Computed values

## Be2P2O7 in C2, monoclinic, element: O
r²SCAN+rVV10, harmonic results
zero-point energy (ZPE) calculated with r2SCAN: 111.6 meV per atom
phonon entropy at 298 K calculated with r2SCAN: 128 J/(mol K)
r²SCAN-calculated harmonic lattice heat capacity C_v at 298 K: 152 J/(mol K)
average vibrational frequency of O (r2SCAN): 563 cm-1

## YO3H3 in P21, monoclinic
r²SCAN+rVV10, harmonic results
zero-point energy (ZPE) calculated with r2SCAN: 168.1 meV per atom
phonon entropy at 298 K calculated with r2SCAN: 96.6 J/(mol K)
experimental value: YO3H3 (P63/m): standard entropy 99.19 J/(mol K) (298.15 K, low-temperature calorimetry)